Calculated properties

Mg8TeS7 [F-43m] by DFT (r2SCAN) -> average volume per atom 24 Å^3/atom
Hf2Rh3In [P4/mmm] by DFT (r2SCAN) -> average volume per atom 17 Å^3/atom
MgAl2GeN4 [I-42m] by PET-OMat-S (machine-learned potential) -> average volume per atom 11 Å^3/atom
La2FeInO6 [C2/m] by r2SCAN+U -> average volume per atom 13 Å^3/atom
MgCd3Zn2Se6 [P3m1, no. 156], under biaxial strain of +2.4% in the (11-20) plane by DFT (r2SCAN) -> average volume per atom 27 Å^3/atom
Sr2YAgSe4 [P2/m] by DFT (r2SCAN) -> average volume per atom 27 Å^3/atom
Mg4PtPdGe2 [P-6m2, no. 187] by PET-OMat-S (machine-learned potential) -> average volume per atom 18 Å^3/atom
BaZn4O5 [P1, no. 1], nonmagnetic calculation by DFT (r2SCAN) -> average volume per atom 14 Å^3/atom
Tl2BaMoCl8 [P2/m, no. 10] by r2SCAN+U+rVV10 -> average volume per atom 30 Å^3/atom
Ag16In8Al7BSe32 [I-4, no. 82] by HSEsol -> average volume per atom 25 Å^3/atom
SrCu2(BO3)2 [I-42m] by r2SCAN+U -> average volume per atom 12 Å^3/atom; vs experimental value: volume = 12.21 Å³/atom (100 K, diffraction)
InGa2AlP4 [I-4] by PET-OMat-S (machine-learned potential) -> average volume per atom 22 Å^3/atom
HfTaWN3 [P3m1, no. 156] by MS2 -> average volume per atom 11 Å^3/atom
V3Rh4Ge [P21, no. 4] by DFT (r2SCAN) -> average volume per atom 14 Å^3/atom
Si7C [Pm, no. 6], pressurized to 10 GPa by DFT (PBEsol) -> average volume per atom 16 Å^3/atom
Ba2UO2(PO4)2 [P-1] by DFT (r2SCAN) -> average volume per atom 16 Å^3/atom; vs experimental value: volume = 15.52 Å³/atom (293 K, diffraction)
Cl [I-43m, no. 217] by r2SCAN+D3(BJ) -> average volume per atom 46 Å^3/atom; vs experimental value: Cl (Cmce): volume = 27.89 Å³/atom (55 K, diffraction)
ordered Sc0.4In0.2Al0.4N [C2/m, no. 12] by DFT (PBEsol) -> average volume per atom 10 Å^3/atom
Pt3Cu5 [I-4m2, no. 119] by DFT (PBEsol) -> average volume per atom 13 Å^3/atom
Ru2Cu7Al3 [I-4m2, no. 119], under biaxial strain of +2% in the (001) plane by PET-OMat-S (machine-learned potential) -> average volume per atom 13 Å^3/atom
tetragonal GeP by r2SCAN+rVV10 -> average volume per atom 18 Å^3/atom; vs experimental value: GeP (C2/m): volume = 20.75 Å³/atom (90 K, diffraction)
LiUO2(AsO4)·4H2O [P4/n, no. 85] by r2SCAN+rVV10 -> average volume per atom 11 Å^3/atom; vs experimental value: volume = 11.02 Å³/atom (diffraction)
Ru2IrO6 [P-3m1, no. 164], under biaxial strain of +1.6% in the (0001) plane by DFT (PBEsol) -> average volume per atom 9 Å^3/atom
Ti5Mo4Al [P4/mmm] by hybrid DFT (HSE06) -> average volume per atom 16 Å^3/atom